First-principles data

O vacancy in KIO4 (space group I41/a) (in equilibrium with the phases into which the crystal would decompose) was studied in r2SCAN with HSE06 band edges (remark: further charges may be stable), where its formation energy with Fermi level at valence band top (charge +1) equals -1.23 eV and its formation energy with Fermi level at valence band top (charge 0) equals 0.01 eV. Cu₆Ni₅Pd (space group Immm) was studied in DFT-r2SCAN, where its magnetic moment equals 0.00 μB/atom. The O 1s photoelectron line of LaO₁₉Ta₇ (space group P-6c2) (reference: IrO2, in space group 136) was studied in DFT-r2SCAN, where its binding energy from the valence band top equals 527.91 eV, its binding energy shift equals -2.09 eV, its initial state part of the shift equals -3.49 eV and its screening part of the shift equals 1.39 eV. Within SevenNet-0 (machine-learned potential), In₂Pt₃Te₂ (space group R-3m) is found to have a lowest optical phonon at the zone centre (negative if imaginary) of -61.71 cm⁻¹. Within DFT-r2SCAN, alpha-Ca₃N₂(111) (outermost layer 3 Ca, subsurface 3 Ca and 3 Ca) is found to have an empty surface states below conduction bottom of 0.86 eV and a tensile surface stress averaged over directions of 1.3 N/m. Within r2SCAN with HSE06 band edges, a missing O atom in delafossite AgO₂Sc (remark: further charges may be stable) is found to have a unpaired electrons (charge +2) of 0.00, a unpaired electrons (charge +1) of 1 and a unpaired electrons (charge 0) of 0.00. Within DFT-HSE06, Lu substituting for Sc (site 2 of 3) in Sc3HfC2Sb2 (space group P3m1) (1 in 12) is found to have a substitution energy of 0.30 eV. rutile O₂V (space group P4₂/mnm) (uniaxially strained by -0.75% along [110]) was studied in DFT-r2SCAN, where its volume equals 9.7 Å³/atom. When unstrained O2V (P42/mnm) is measured, the volume is 9.77 Å³/atom (diffraction). Within DFT-HSE06, C₁₄H₂₁NO₄ (space group P-1) is found to have a calculated band gap of 3.59 eV. AuCuPd₂Sn₄ (space group P-3m1) was studied in DFT-r2SCAN, where its density equals 9.694 g/cm³, its mean distance to the nearest neighbour equals 2.698 Å, its lattice constant a equals 4.142 Å, its lattice constant c equals 10.93 Å and its mean distance from the Pd site to its 8 nearest neighbours equals 2.740 Å. ScSe₆Y₃ (space group R-3) was studied in r2SCAN + spin-orbit coupling, where its valence spin splitting equals 0.00 meV, its valence spin splitting coefficient α equals 0.00 eV Å, its conduction spin splitting equals 0.00 meV and its conduction spin splitting coefficient α equals 0.00 eV Å. SrIrGe3 (space group I4mm) was studied in DFT-PBEsol, where its density of states within about 0.2 eV of the Fermi level equals 0.335 states/eV per atom. C18H4CuF10N2O4 (space group P-1) was studied in r2SCAN+rVV10, where its field gradient Vzz (Cu) equals -11.0 ×10²¹ V/m², its field gradient's asymmetry (Cu) equals 0.20, its quadrupole coupling size (Cu) equals 58.6 MHz and its highest NQR line (Cu) equals 29.5 MHz. Within DFT-r2SCAN, N₃TiW (space group C2/c) is found to have a magnetic moment of 0.00 μB/atom. an orthorhombic IrGe (001)/tetragonal Ba₄Sb₂O (001) stack was studied in r2SCAN+rVV10 with HSE06 band edges (remark: this method failed a lab check: a barrier's change between two metals on one substrate), where its electron barrier equals 0.19 eV and its hole barrier equals 0.76 eV. R-3m LiRhO2(10-14) on P-4m2 InGaAs2(001) [zincblende (100)] was studied in r2SCAN+rVV10 with HSE06 band edges, where its valence offset (film less substrate) equals -1.32 eV and its conduction offset (film less substrate) equals 1.50 eV.